Computed values

Formula	Symmetry	Case	Functional	Calculated band gap [eV]	experiment
Hf2ON2	P1	-	HSE06	3.2	-
CsCrP2Se4S3	C2	-	HSE06	2.7	-
monoclinic AsBaNbO₆	P2₁/c, monoclinic	-	HSE06	5.3	-
tetragonal GeSn₄Te₅	I4, tetragonal	-	r2SCAN+rVV10	0.5	-
tetragonal dimanganese phosphide (Mn₂P)	I4/mcm, tetragonal	[001]–[110] shear strain: +2.4%	HSE06	0.0	unstrained Mn2P (P-62m): band gap = 0 eV (a metal, no gap)
monoclinic Ag₂Ba₂NpS₅	C2/m, monoclinic	-	r2SCAN+rVV10	0.8	-
tetragonal CeFSe	P4/nmm, tetragonal	-	HSE06	1.9	-
monoclinic AsGe₂Hg₂P₃	C2, monoclinic	-	HSE06	0.5	-
tetragonal BaGe₂SiZn₄	P4/mmm, tetragonal	-	HSE06	0.0	-
cubic FeLiNbSn	F4̄3m, cubic	-	HSE06	1.2	-
monoclinic Ga₅InMg₆	C2/m, monoclinic	-	HSEsol	0.0	-
Ca6N3H2Br	P-3m1	-	HSE06	3.1	-
BaMgCdBi2	P3m1	-	r2SCAN+rVV10	0.1	-
HfFeAl5	P4/mmm	-1.2% biaxial strain in the (110) plane	rMS-RPBEl	0.0	-
orthorhombic BeBr₃Cs	Cmc2₁, orthorhombic	-	MS1	5.4	-
orthorhombic caesium nitrate (CsNO₃)	Pmmn, orthorhombic	-	HSE06	5.2	-
orthorhombic ditantalum pentoxide (Ta₂O₅)	Pbam, orthorhombic	-	HSE06@PBE	4.9	Ta2O5 (phase not stated): band gap = 4.0 eV (approximate)
NbZn2Ge	P4/mmm	-	PBEsol	0.0	-
rhombohedral Ca₂InO₈Rh₃	R3m, rhombohedral	-	HSE06	2.1	-
cubic AlN₈Ti₇	Fm3̄m, cubic	-	r²SCAN	0.0	-
Hg8Cd7PdO16	P21/c	no spin	HSE06	1.6	-
monoclinic GaNiY₂	P2₁/m, monoclinic	-	r²SCAN	0.0	-
tetragonal CdCu₂S₄Ti	I4̄2m, tetragonal	-1% uniaxial deformation along [100]	HSE06	1.7	-
monoclinic AlNaSe₂	C2, monoclinic	-	RS-DDH	5.0	-